- W₂Cr₃Si (Amm2, #38): r2SCAN density 11.75 g/cm³, mean distance to the nearest neighbour 2.517 Å, lattice constant a 4.194 Å, lattice constant b 4.183 Å, lattice constant c 8.893 Å, mean distance from the Si site to its 14 nearest neighbours 2.740 Å
- Ni₆Zn₅Ge (Cmmm, #65): r2SCAN absorption of a small sphere in water (400 to 700 nm) 26 μm²/μm³, absorption of a small sphere in water (700 to 1350 nm) 6.4 μm²/μm³
- Au2(SeO3)2(SeO4) (Cmc21): r2SCAN and r2SCAN+rVV10 (remark: signs depend on the cell's orientation) Pockels coefficient (r33) 1.84 pm/V, Pockels coefficient (r13) -1.02 pm/V, Pockels coefficient (r23) 0.58 pm/V, Pockels coefficient (r42) 0.16 pm/V, Pockels coefficient (r51) -0.10 pm/V
- P-3m1 CaO2H2(0001) on Cmcm BaPdS2(110): r2SCAN+rVV10 work of separation 0.526 J/m², shortest distance across 2.02 Å, interface dipole -1.20 eV
- CuTa₂Se₅ (Cmcm, #63): r2SCAN+rVV10 interband ε2 (0.5 eV) 6.1, interband ε2 (0.75 eV) 4.6, interband ε2 (1 eV) 4.3, interband ε2 (1.25 eV) 5.7, interband ε2 (1.5 eV) 7.3, interband ε2 (2 eV) 12
- In₈Ge₇O₂₄(CO₄) (Cm, #8), (111̄)-oriented surface: r2SCAN surface energy 0.97 J/m²
- Fr₃MoCl₆ (P3̄1c, #163): r2SCAN+U+rVV10 sizes of spin moments (with spin-orbit coupling, Mo) 2.17 μB, net spin moment (with spin-orbit coupling) 3.00 μB per formula unit
- Rb2Fe(SO4)2·6H2O (P21/c): r2SCAN+U gap slope with pressure -6.2 meV/GPa, theoretical gap slope with log volume 0.16 eV, theoretical least direct gap slope with log volume 0.17 eV, log moment slope with log volume 0.00, hydrostatic bulk modulus 25.9 GPa
- C₈H₁₄ClGaN₆S₂ (P1̄, #2): r2SCAN+rVV10 electron mass (at 6° from a) 1.8 m_e, electron mass (at 14° from the normal to the ab plane) 7.8 m_e, electron mass (at 28° from [1−10]) 25 m_e
- LaCo₂Si (R3̄m, #166): r2SCAN volume 17.2 Å³ per atom
- InZr₃Te₆ (P2₁/m, #11): r2SCAN+rVV10 mean Bader charge (In) 0.60 e, mean Bader charge (Zr) 1.70 e, mean Bader charge (Te) -0.95 e
- Mg₃Au (P6₃/mmc, #194): r2SCAN highest mode slope 7.2 cm-1/GPa, highest mode Gruneisen parameter 1.56, least Gruneisen parameter of modes from 50 cm-1 0.2, bulk modulus 64 GPa
- NbS (P6̄m2, #187), biaxial ε_∥ = -2%, (101̄0) plane: MS-B86bl volume 15.1 Å³ per atom; vs observed: unstrained NbS (P-6m2): volume 15.55 Å³/atom (diffraction)
- Ga7Te10 (R32), (01-12) surface, ending in 2 Ga over Te: r2SCAN+rVV10 work function 4.13 eV
- Ag₂MgSnSe₄ (I4̄2m, #121), conduction electrons: r2SCAN with spin–orbit coupling (remark: The undoped crystal's own electrons and holes change the coefficient by 10 μV/K or more up to 10¹⁸ per cm³ at 600 K and up to 10¹⁹ at 900 K, and the second set's often at heavier doping and lower temperature too. Those values hang on the gap, and on giving electrons and holes the same relaxation time. r2SCAN usually makes a gap too narrow. HSE06 gives these bands a gap of 0.97 eV) Seebeck coefficient at 300 K (doping 1e+18 per cm³) -217 μV/K, Seebeck coefficient at 300 K (doping 1e+19 per cm³) -78 μV/K, Seebeck coefficient at 300 K (doping 1e+20 per cm³) -26 μV/K
- Zr3TaGa2N2 (P3m1): PBEsol+DMFT at 600 K with a fixed double counting, paramagnetic paramagnet's gap by DMFT 0.0 eV, mass enhancement by DMFT 1.03, electronic heat capacity coefficient γ by DMFT, per formula unit 8.4 mJ/(mol K²), largest instantaneous local moment along one axis by DMFT 1.65 μB, paramagnet's largest lasting local moment along one axis by DMFT 0.10 μB